First-principles data

Task: estimate the r2SCAN result for BaSr₄Ga₂ in Cmmm.
Answer: energy above hull 98 meV/atom, cohesive energy 2.33 eV/atom, states at Fermi level 0.71 per eV per atom, unenhanced Sommerfeld coefficient 11.69 mJ/(mol K²) and density 3.54 g/cm³

Q: What does r2SCAN give for CrFeRh₄Ga₂ in P4/mmm?
A: The energy above hull is 0.0 meV/atom, the cohesive energy is 4.98 eV/atom, the states at Fermi level is 0.24 per eV per atom, the unenhanced Sommerfeld coefficient is 4.56 mJ/(mol K²) and the density is 10.13 g/cm³.

Q: What does r²SCAN+rVV10 give for Tl₂AgCuCl₆ in I4/mmm?
A: The energy above hull is 10 meV/atom, the cohesive energy is 2.93 eV/atom, the states at Fermi level is 0.20 per eV per atom, the unenhanced Sommerfeld coefficient is 4.8 mJ/(mol K²), the density is 5.57 g/cm³ and the formation energy with spin-orbit coupling is -0.905 eV/atom.

Q: What does r2SCAN give for Sr₂Ir₁₂Si₇ in P-3?
A: The energy above hull is 0.0 meV/atom, the cohesive energy is 6.53 eV/atom, the states at Fermi level is 0.39 per eV per atom, the unenhanced Sommerfeld coefficient is 19.3 mJ/(mol K²), the density is 13.82 g/cm³ and the formation energy with spin-orbit coupling is -0.711 eV/atom.

Q: What does r2SCAN give for BaZn₃ in Pmmn?
A: The energy above hull is 20 meV/atom, the cohesive energy is 1.84 eV/atom, the states at Fermi level is 0.58 per eV per atom, the unenhanced Sommerfeld coefficient is 5.48 mJ/(mol K²) and the density is 5.69 g/cm³.

Q: What does r2SCAN give for Zr₆B₂CS₃ in C2/m?
A: The energy above hull is 40 meV/atom, the cohesive energy is 6.65 eV/atom, the states at Fermi level is 0.34 per eV per atom, the unenhanced Sommerfeld coefficient is 9.6 mJ/(mol K²) and the density is 5.79 g/cm³.

Q: What does r2SCAN give for Sc2Pt3Zn2 in C2/m?
A: The energy above hull is 49 meV/atom, the cohesive energy is 4.99 eV/atom, the states at Fermi level is 0.41 per eV per atom, the unenhanced Sommerfeld coefficient is 6.79 mJ/(mol K²), the density is 11.37 g/cm³ and the formation energy with spin-orbit coupling is -0.960 eV/atom.

Q: What does r2SCAN give for CaLaCuSn in F-43m?
A: The energy above hull is 132 meV/atom, the cohesive energy is 3.77 eV/atom, the states at Fermi level is 0.30 per eV per atom, the unenhanced Sommerfeld coefficient is 2.84 mJ/(mol K²), the density is 5.56 g/cm³ and the formation energy with spin-orbit coupling is -0.484 eV/atom.

Task: estimate the r2SCAN result for Sc₃RhIn₂AlGe₂ in Amm2.
Answer: energy above hull 45 meV/atom, cohesive energy 4.51 eV/atom, states at Fermi level 0.34 per eV per atom, unenhanced Sommerfeld coefficient 7.20 mJ/(mol K²) and density 6.23 g/cm³

Q: What does r2SCAN give for Ca3Au8Bi in P3m1?
A: The energy above hull is 69 meV/atom, the cohesive energy is 3.55 eV/atom, the states at Fermi level is 0.31 per eV per atom, the unenhanced Sommerfeld coefficient is 8.9 mJ/(mol K²), the density is 12.37 g/cm³ and the formation energy with spin-orbit coupling is -0.569 eV/atom.

Q: What does r2SCAN give for La6Ga2N in C2/m?
A: The energy above hull is 101 meV/atom, the cohesive energy is 4.38 eV/atom, the states at Fermi level is 0.59 per eV per atom, the unenhanced Sommerfeld coefficient is 12.60 mJ/(mol K²) and the density is 6.37 g/cm³.

Task: estimate the r2SCAN result for VWMo in C2/m.
Answer: energy above hull 5 meV/atom, cohesive energy 6.20 eV/atom, states at Fermi level 0.50 per eV per atom, unenhanced Sommerfeld coefficient 3.57 mJ/(mol K²), density 12.29 g/cm³ and formation energy with spin-orbit coupling -0.102 eV/atom

Task: estimate the r2SCAN result for YCr₂Mn₁₀ in Cmcm.
Answer: energy above hull 82 meV/atom, cohesive energy 3.29 eV/atom, states at Fermi level 0.66 per eV per atom, unenhanced Sommerfeld coefficient 20.3 mJ/(mol K²) and density 5.87 g/cm³

Q: What does r2SCAN give for Ca₃ScIn₁₂ in P4/mmm?
A: The energy above hull is 29 meV/atom, the cohesive energy is 2.85 eV/atom, the states at Fermi level is 0.41 per eV per atom, the unenhanced Sommerfeld coefficient is 15.4 mJ/(mol K²) and the density is 6.45 g/cm³.

Task: estimate the r2SCAN result for Hf₄ZrMo in C2/m.
Answer: energy above hull 66 meV/atom, cohesive energy 6.11 eV/atom, states at Fermi level 1.09 per eV per atom, unenhanced Sommerfeld coefficient 15.42 mJ/(mol K²), density 11.71 g/cm³ and formation energy with spin-orbit coupling 0.014 eV/atom

Task: estimate the r2SCAN result for Rb4KCd3F12 in Im-3m.
Answer: energy above hull 16 meV/atom, cohesive energy 3.50 eV/atom, states at Fermi level 0.29 per eV per atom, unenhanced Sommerfeld coefficient 13.6 mJ/(mol K²) and density 4.35 g/cm³

Task: estimate the r2SCAN result for Mn₆Rh₅Au in Immm.
Answer: energy above hull 8 meV/atom, cohesive energy 4.58 eV/atom, states at Fermi level 0.46 per eV per atom, unenhanced Sommerfeld coefficient 13.1 mJ/(mol K²), density 10 g/cm³ and formation energy with spin-orbit coupling -0.420 eV/atom

Q: What does r2SCAN give for Cu3ZnAl2 in P4/mmm?
A: The energy above hull is 24 meV/atom, the cohesive energy is 3.57 eV/atom, the states at Fermi level is 0.19 per eV per atom, the unenhanced Sommerfeld coefficient is 2.76 mJ/(mol K²) and the density is 6.75 g/cm³.

Task: estimate the r2SCAN result for Zr₂O in P-3m1.
Answer: energy above hull 73 meV/atom, cohesive energy 6.65 eV/atom, states at Fermi level 0.28 per eV per atom, unenhanced Sommerfeld coefficient 1.98 mJ/(mol K²) and density 6.83 g/cm³

Q: What does r2SCAN give for SrPd₂Al in Pmmn?
A: The energy above hull is 9 meV/atom, the cohesive energy is 4.18 eV/atom, the states at Fermi level is 0.32 per eV per atom, the unenhanced Sommerfeld coefficient is 3.00 mJ/(mol K²) and the density is 6.15 g/cm³.

Q: What does r²SCAN+U give for SrLa₃Co₂Ti₂O₁₂ in C222?
A: The energy above hull is 44 meV/atom, the states at Fermi level is 0.25 per eV per atom, the unenhanced Sommerfeld coefficient is 11.8 mJ/(mol K²) and the density is 6.27 g/cm³.

Q: What does r2SCAN give for GdMgCu in P-62m?
A: The energy above hull is 4 meV/atom, the cohesive energy is 3.38 eV/atom, the states at Fermi level is 0.75 per eV per atom, the unenhanced Sommerfeld coefficient is 5.31 mJ/(mol K²) and the density is 6.25 g/cm³.

Q: What does r2SCAN give for GdRh₅Si₃ in P6₃/m?
A: The energy above hull is 0.0 meV/atom, the cohesive energy is 6.04 eV/atom, the states at Fermi level is 0.37 per eV per atom, the unenhanced Sommerfeld coefficient is 7.92 mJ/(mol K²) and the density is 9.33 g/cm³.

Task: estimate the r2SCAN result for Pd4Pt4In in I4/mmm.
Answer: energy above hull 1 meV/atom, cohesive energy 4.86 eV/atom, states at Fermi level 1.00 per eV per atom, unenhanced Sommerfeld coefficient 21.24 mJ/(mol K²), density 15.75 g/cm³ and formation energy with spin-orbit coupling -0.240 eV/atom

Q: What does r2SCAN give for Ca₃Pt₄Si₄ in Immm?
A: The energy above hull is 78 meV/atom, the cohesive energy is 5.30 eV/atom, the states at Fermi level is 0.47 per eV per atom, the unenhanced Sommerfeld coefficient is 12.2 mJ/(mol K²), the density is 7.88 g/cm³ and the formation energy with spin-orbit coupling is -0.954 eV/atom.

Task: estimate the r2SCAN result for Ba₂Pd in Pnma.
Answer: energy above hull 81 meV/atom, cohesive energy 3.10 eV/atom, states at Fermi level 0.77 per eV per atom, unenhanced Sommerfeld coefficient 5.43 mJ/(mol K²) and density 5.56 g/cm³

Task: estimate the r2SCAN result for LaAgSn₂ in Cmcm.
Answer: energy above hull 90 meV/atom, cohesive energy 3.82 eV/atom, states at Fermi level 0.40 per eV per atom, unenhanced Sommerfeld coefficient 3.76 mJ/(mol K²), density 7.47 g/cm³ and formation energy with spin-orbit coupling -0.496 eV/atom

Task: estimate the r2SCAN result for RhPdPt in P3m1.
Answer: energy above hull 45 meV/atom, cohesive energy 5.06 eV/atom, states at Fermi level 1.37 per eV per atom, unenhanced Sommerfeld coefficient 9.69 mJ/(mol K²), density 15.2 g/cm³ and formation energy with spin-orbit coupling 0.013 eV/atom

Q: What does r2SCAN give for Rh2InGa in P4/mmm?
A: The energy above hull is 9 meV/atom, the cohesive energy is 4.65 eV/atom, the states at Fermi level is 0.30 per eV per atom, the unenhanced Sommerfeld coefficient is 2.88 mJ/(mol K²) and the density is 10.81 g/cm³.

Task: estimate the r²SCAN+rVV10 result for Ag₃Br₃Cl₂ in Cm.
Answer: energy above hull 38 meV/atom, cohesive energy 2.50 eV/atom, states at Fermi level 0.17 per eV per atom, unenhanced Sommerfeld coefficient 3.28 mJ/(mol K²) and density 4.95 g/cm³

Q: What does r2SCAN give for alpha-PdBi₂?
A: The energy above hull is 18 meV/atom, the cohesive energy is 3.08 eV/atom, the states at Fermi level is 0.36 per eV per atom, the unenhanced Sommerfeld coefficient is 2.58 mJ/(mol K²), the density is 11.31 g/cm³ and the formation energy with spin-orbit coupling is -0.156 eV/atom.
Experiment gives PdBi2 (C2/m) a Sommerfeld coefficient of 3.6 mJ/(mol K²) (from the heat capacity, on a single crystal) and a density of 11.65 g/cm³ (α, X-ray density).

Task: estimate the r2SCAN result for Sr₄CaMg in C2/c.
Answer: energy above hull 79 meV/atom, cohesive energy 1.79 eV/atom, states at Fermi level 1.07 per eV per atom, unenhanced Sommerfeld coefficient 15.06 mJ/(mol K²) and density 2.29 g/cm³